Computed values

Calculations on CuBS₂ in I4̄2d, tetragonal (uniaxially strained by +1% along [110]) with HISS yield a theoretical smallest direct gap of 3.188 eV. When CuBS2 (I-42d) is measured, the optical gap is 3.61 eV (at an unstated temperature, by diffuse reflectance, on a powder).
Calculations on RaSiP₂O₈ in C2/m, monoclinic with r2SCAN shifted to the HSE06 gap yield a refractive index at long wavelengths of 1.64, an electronic permittivity of 2.70, a refractive index at 589 nm of 1.65, a birefringence at long wavelengths of 0.024, a birefringence at 589 nm of 0.025 and a Abbe number of 88.
With r2SCAN+DMFT at 600 K, we obtain for bilayer Ruddlesden-Popper Mo₂Sr₃O₇ a magnetic ions' share of the states at the poorer edge of the gap by DMFT, taken as 0 if there is no gap or a wide band sets it of 0.00 %.
Calculations on PtPd₅ in C2/m, monoclinic with r2SCAN yield a magnetic moment of 0.40 μB/atom.
Calculations on As vacancy in AsS2 in P21 (site 2a at 0.27 0.28 0.94, in the growth that favours it most) with r2SCAN+rVV10 with HSE06 band edges (remark: From another starting structure this defect rearranged the whole cell, so a lower form exists, its energies are upper limits, and its levels may be wrong) yield a formation energy with Fermi level at valence band top (charge +1) of 0.11 eV, a formation energy with Fermi level at valence band top (charge 0) of 1.35 eV and a formation energy with Fermi level at valence band top (charge -1) of 2.28 eV.
Calculations on Mg2Zn4S2Te3Se in C2 with optB88-vdW yield an electron effective mass of 0.13 m_e.
Calculations on C₁₇H₈Br₂O₃ in C2/c, monoclinic with r2SCAN+rVV10 yield an energy above hull of 304 meV/atom, a cohesive energy of 5.46 eV/atom and a density of 2.05 g/cm³.
With r2SCAN + SOC, we obtain for Zn₂Si₂As₃P in C2, monoclinic a undoped carriers of each sign (900 K) of 1.3e+16 per cm³.
Calculations on Ga₃ZnCu₆ in P2₁/m, monoclinic with r2SCAN yield a plasma frequency of 7.44 eV, a rms Fermi velocity of 10.3 ×10⁵ m/s, a resistivity times mean free path of 9.41 ×10⁻¹⁶ Ω m², a lowest plasma frequency of 6.95 eV, a highest plasma frequency of 8.01 eV and a resistivity times mean free path along best axis of 8.29 ×10⁻¹⁶ Ω m².
Calculations on MnMgCa₃O₆ in R3̄c, rhombohedral with r2SCAN+U yield a formation energy of -2.93 eV/atom.
Calculations on ZnNaF₃ in Pnma, orthorhombic with r2SCAN yield a rms displacement at 298 K (F, a) of 0.113 Å, a rms displacement at 298 K (F, b) of 0.119 Å and a rms displacement at 298 K (F, c) of 0.114 Å.
With r2SCAN+rVV10 with HSE06 band edges, we obtain for the Clᵢ defect in DyNa₃Cl₆ in P2₁/c, monoclinic (at the allowed chemical potentials that minimize its formation energy) (remark: further charges may be stable) a formation energy with Fermi level at valence band top (charge +1) of 0.37 eV, a formation energy with Fermi level at valence band top (charge 0) of 2.22 eV and a formation energy with Fermi level at valence band top (charge -1) of 3.89 eV.
Calculations on Y₇SbAs₅ in Cmcm, orthorhombic with r2SCAN+rVV10 yield a states at the Fermi level per eV per atom of its element (Y 4d) of 0.43, a states at the Fermi level per eV per atom of its element (Sb 5s) of 0.003, a states at the Fermi level per eV per atom of its element (Sb 5p) of 0.059, a states at the Fermi level per eV per atom of its element (As 4s) of 0.003 and a states at the Fermi level per eV per atom of its element (As 4p) of 0.049.
With r2SCAN+U, we obtain for ZnCuGe₂O₆ in C2/c, monoclinic a mean Bader charge (Cu) of 1.31 e, a mean Bader charge (Zn) of 1.40 e, a mean Bader charge (Ge) of 2.46 e and a mean Bader charge (O) of -1.27 e.
Calculations on Fe₂NbLiP₂ in Pmma, orthorhombic with r2SCAN yield a density of 5.70 g/cm³, a cohesive energy of 4.66 eV/atom and a states at Fermi level of 0.408 per eV per atom.
With r2SCAN+rVV10 and r2SCAN, we obtain for KAg2SbS4 in I-42m a strongest Raman line of 353 cm-1, a strongest Raman line percent of area of 59, a strongest Raman line efficiency of 12000 ×10⁻⁹ per cm per sr, a total Raman efficiency of 20000 ×10⁻⁹ per cm per sr and a mean electronic permittivity of 6.06.
With r2SCAN and r2SCAN+rVV10, we obtain for SnInAgTe₄ in I4̄, tetragonal a highest polar longitudinal frequency of 195 cm-1.
Calculations on the (110) surface of Bi7Al8Mo(BO3)16 in C2 with r2SCAN yield a surface energy of 0.80 J/m2.
With r2SCAN+rVV10, we obtain for Mn₂SrSb₂ in P3̄m1, trigonal a bulk modulus of 46 GPa.
Calculations on ZnK₄P₂ in R3̄m, rhombohedral with LAK yield a volume of 34.1 Å³/atom. Experimentally, it has a volume of 34.53 Å³/atom (diffraction).
Calculations on ErRbP₂O₇ in P2₁/c, monoclinic with r2SCAN yield an elastic constant (C11) of 49.8 GPa, an elastic constant (C12) of 22.7 GPa, an elastic constant (C13) of 18.1 GPa, an elastic constant (C22) of 88.9 GPa, an elastic constant (C23) of 16.9 GPa and an elastic constant (C33) of 101 GPa.
With r2SCAN, we obtain for Sc2MgAl in Fm-3m a mean Bader basin volume (Sc) of 14.5 Å³, a mean Bader basin volume (Mg) of 10.3 Å³ and a mean Bader basin volume (Al) of 43.8 Å³.
Calculations on S on F's site in Zr(PO4)F in C2/c with r2SCAN with HSE06 band edges (remark: further charges may be stable) yield an emission width at 300 K (electron capture at charge 0) of 0.73 eV.
Calculations on Ruddlesden–Popper V₂Sr₃O₇ with r2SCAN+U yield a formation energy of -2.98 eV/atom.
Calculations on Al₃Mo₄Sc₂C₃ in Cmcm, orthorhombic with r2SCAN yield a nearest neighbours (Mo–C) of 2.06 Å, a nearest neighbours (Sc–C) of 2.34 Å and a nearest neighbours (Al–Al) of 2.69 Å.
With SevenNet-l3i5 (machine-learned potential), we obtain for CuSrBaLiO₄ in Pmmm, orthorhombic a volume of 14.7 Å³/atom.
With r2SCAN+rVV10, we obtain for C₁₃H₁₈N₂O₅ in P1̄, triclinic an energy above hull of 130 meV/atom, a cohesive energy of 4.76 eV/atom and a density of 1.47 g/cm³.
Calculations on TaNbAsP in Pc (+1.5% biaxial strain in the (010) plane) with SevenNet-l3i5 (machine-learned potential) yield a volume of 17.2 Å³/atom.
Calculations on NiAs2O6 in P-31m (at 300 K) with r2SCAN+U yield a lattice thermal conductivity (a) of 26 W/(m K), a lattice thermal conductivity (b) of 26 W/(m K) and a lattice thermal conductivity (c) of 15 W/(m K).
Calculations on VRh in Cmmm with r2SCAN yield a magnetic moment of 0.00 μB/atom.
Calculations on ZnCaCl₄ in I4₁/a, tetragonal with PET-MAD-S 1.6 (machine-learned potential) yield a volume of 23.4 Å³/atom.
With r2SCAN, we obtain for PbSiP₂ in I4̄2d, tetragonal a density of 5.441 g/cm³, a mean distance to the nearest neighbour of 2.428 Å, a lattice constant a of 6.693 Å, a lattice constant c of 8.099 Å and a mean distance from the Pb site to its 4 nearest neighbours of 2.976 Å.